Simulation summary

r2SCAN+SOC predicts that Cu2SiSeS2 (Imm2) (remark: The undoped crystal's own electrons and holes change the coefficient by 10 μV/K or more up to 10¹⁹ per cm³ at 600 K and up to 10²⁰ at 900 K, and the second set's often at heavier doping and lower temperature too. Those values, of which some even have their sign reversed, hang on the gap, and on giving electrons and holes the same relaxation time. r2SCAN usually makes a gap too narrow. HSE06 gives these bands a gap of 1.26 eV) has an intrinsic S at T = 300 K (DOS scattering model) of -703 μV/K, an intrinsic S at T = 600 K (DOS scattering model) of -358 μV/K and an intrinsic S at T = 900 K (DOS scattering model) of -260 μV/K.

GW (G0W0 from HSE06) gives the rubidium scandium chloride RbSc2Cl7 (Cmmm) (-3% (001) biaxial strain) a computed smallest direct gap of 5.385 eV.

In the lab, PbS (Fm-3m) shows a shear modulus of 34.3 GPa (treated as isotropic solid), a Young's modulus of 84 GPa (cubic, polycrystal, 293 K, isotropic average from single-crystal data), a C11 of 126.1 GPa (rock salt, 300 K), a C12 of 29.8 GPa (300 K), a C44 of 23 GPa (300 K) and a Poisson's ratio of 0.27 (cubic, polycrystal, 293 K). LDA gives galena (lead sulfide) a Hill shear modulus of 35.37 GPa, an E_VRH of 89.86 GPa, a C11 of 163.9 GPa, a C12 of 15.93 GPa, a C44 of 20.50 GPa and an isotropic Poisson ratio (VRH) of 0.271.

r²SCAN gives Pb4Zr2Sb2O13 (Imm2) a Sb NQCC (absolute value) of 103 MHz and a highest Sb NQR frequency of 30.7 MHz.

HSE06 predicts that stannite Ag2CdGeSe4 (I-42m) has a V/N of 26.6 A^3/atom.

As measured, unstrained PtGe (Pnma) has a volume of 16.08 Å³/atom (diffraction). LDA gives MnP-type platinum monogermanide (Pnma) (+3% (001) biaxial strain) a V/N of 16.2 A^3/atom.

Experiment gives Rb2PbCl6 (Fm-3m) a formation enthalpy of -1293 kJ/mol (single crystal, 298 K). r2SCAN+SOC predicts that Rb2PbCl6 (Fm-3m) has a formation energy from the elements of -1.54 eV per atom.

r²SCAN predicts that a random alloy of Y0.75Sc0.25VO4 (I41/a) has a formation energy from the elements of -3.22 eV per atom.

PBEsol gives InGeO3 (P-31m) a computed band gap Eg of 1.26 eV.

SevenNet-0 (machine-learned potential) gives N replacing O (site 2 of 3) in barium tin oxide BaSn2O3 (Pca21) (substitution level 1/12) a substitutional energy of 3.60 eV.

r²SCAN gives the (10-11) surface of YNbN2 (P63/mmc) a work function φ of 3.08 eV.

HSE06 gives BiSbO3 (R3c) a total magnetic moment per atom of 0.00 μB/atom.

HSE06 gives Sn on Zn's site next to Sn on Zn's site in wurtzite ZnO (P63mc) (remark: shallow levels aren't counted) a min. stable charge state of 2 e.

PET-OMAD-S (machine-learned potential) gives Mg5Zn2Se3Te4 (R3m) a frequency of the lowest Γ-point optical mode (negative values denote imaginary frequencies) of 17.56 1/cm.

r²SCAN predicts that the ytterbium technetium oxide YbTcO3 (R3c) has a computed band-gap energy (incl. SOC) of 0.00 eV.

r²SCAN predicts that the thulium manganese gallium silicide Tm3Mn3Ga2Si (P-62m) has an average net Bader charge per Tm atom of 1.48 e, an average net Bader charge per Mn atom of 0.09 e, an average net Bader charge per Ga atom of -1.60 e and an average net Bader charge per Si atom of -1.52 e.

r2SCAN with HSE06 band edges predicts that Ni replacing In in indium aluminum phosphide InAl3P4 (P-43m) has a number of singly occupied orbitals in the +1 charge state of 2, a number of singly occupied orbitals in the 0 charge state of 3, a number of singly occupied orbitals in the -1 charge state of 2 and a number of singly occupied orbitals in the -2 charge state of 1.

PBEsol predicts that intermetallic Cu3Au2Sn (C2/m) (-1% (010) biaxial strain) has a density of states within about 0.2 eV of the Fermi energy of 0.303 states/eV per atom, a strain energy Es of 0.543 meV per atom and an average in-plane stress (tensile positive) of -0.511 GPa.

HSE06 gives Ag2HgSiSe3Te (Cm) a V/N of 27.4 A^3/atom.

r²SCAN gives intermetallic La2PdZn4Al3 (P-4m2) an ε1 at 633 nm of -6.0 and an imaginary part of the dielectric function at 633 nm of 21.

PBEsol gives the (010) surface of Zn16Se15Br (Cm) a surface energy σ of 0.26 J/m2.

r2SCAN+rVV10 predicts that amorphous Zn–In–O (24.7 at.% Zn, 20.2 at.% In and 55.1 at.% O) (remark: a learned potential made the glass) has a gravimetric density of 6.195 g cm⁻³, a Young's modulus (Y) of 97.364 GPa, an average cation CN of 4.768, a mean bond length of 2.073 Å and an E_form of -1.639 eV per atom.

r²SCAN predicts that Sr7ZrSi6O21 (R-3) has an electron effective mass in the ab plane of 0.52 m_e and an effective electron mass in the c direction of 0.55 m_e.

PBEsol gives intermetallic Sc3Ga4 (Immm) a V/N of 18.2 A^3/atom.

r²SCAN gives the scandium titanium boride ScTiB4 (Immm) a R at λ = 450 nm of 48 %, a R at λ = 550 nm of 50 %, a R at λ = 633 nm of 46 % and a R at λ = 650 nm of 46 %.

PET-MAD-S 1.6 (machine-learned potential) gives Cu3PTe4 (I-42m) a frequency of the lowest Γ-point optical mode (negative values denote imaginary frequencies) of 55.52 1/cm.

HSE06+D3 predicts that SnPt3S2Se6 (Pm) has an avg. interlayer spacing of 5.733 Å.

r²SCAN predicts that intermetallic CoPd12Sn3 (P4/mmm) has a plasma energy of 2.94 eV, an rms electron group velocity at EF of 3.47 ×10⁵ m/s, a ρ·λ of 23.3 ×10⁻¹⁶ Ω m², a smallest principal plasma frequency of 2.27 eV, a maximum plasma energy ħω_p of 3.23 eV and a ρλ along the most favorable axis of 19.5 ×10⁻¹⁶ Ω m².

r2SCAN with HSE06 band edges gives S on N's site in SrTiN2 (P4/nmm) (site 2c at 0.25 0.25 0.68) (remark: further charges may be stable) a transition level ε(+/0) measured from the VBM of 1.95 eV and a transition level ε(+/0) measured down from the CBM of 0.01 eV.

r²SCAN gives C14 Laves phase TmRe2 a bulk modulus of 224 GPa.

r2SCAN+rVV10 gives Fm-3m Pd(100) on I4/mmm BaO2(001) (remark: this method failed a lab check: work of separation) a work of separation (WoS) of 0.867 J/m2.

SevenNet-l3i5 (machine-learned potential) predicts that alpha-tantalum hemicarbide (P-3m1) has a Hill shear modulus of 95.59 GPa, an E_VRH of 255.2 GPa, a C11 of 374.9 GPa, a C12 of 168.6 GPa, a C13 of 198.6 GPa and a C33 of 452.5 GPa.